{"formula": "ceria (CeO2)", "sg": "Fm-3m", "case": "temperature: 300", "experiment": "thermal conductivity = 10.8 W/(m K) (300 K)", "xc": "Boltzmann equation in the hybrid HSE06", "orientation-averaged phonon thermal conductivity at 300 K calculated with the HSE06 hybrid functional [W m⁻¹ K⁻¹]": 13.4, "lattice thermal conductivity along the least conductive direction at 300 K (BTE, HSE06) [W m⁻¹ K⁻¹]": 13.37, "ratio of largest to smallest principal lattice thermal conductivity at 300 K from the phonon Boltzmann equation at the HSE06 level": 1.00, "average phonon linewidth as a percentage of frequency at 300 K from a BTE calculation at the HSE06 level [%]": 2.40, "proportion of lattice thermal conductivity due to interband phonon tunnelling at 300 K (Boltzmann transport, HSE06) [%]": 4.19}
{"formula": "SnRaF6", "sg": "R-3", "case": "temperature: 300", "xc": "Boltzmann equation in the hybrid HSE06", "orientation-averaged phonon thermal conductivity at 300 K calculated with the HSE06 hybrid functional [W m⁻¹ K⁻¹]": 1.08, "lattice thermal conductivity along the least conductive direction at 300 K (BTE, HSE06) [W m⁻¹ K⁻¹]": 1.03, "ratio of largest to smallest principal lattice thermal conductivity at 300 K from the phonon Boltzmann equation at the HSE06 level": 1.15, "average phonon linewidth as a percentage of frequency at 300 K from a BTE calculation at the HSE06 level [%]": 6.23, "proportion of lattice thermal conductivity due to interband phonon tunnelling at 300 K (Boltzmann transport, HSE06) [%]": 21.39}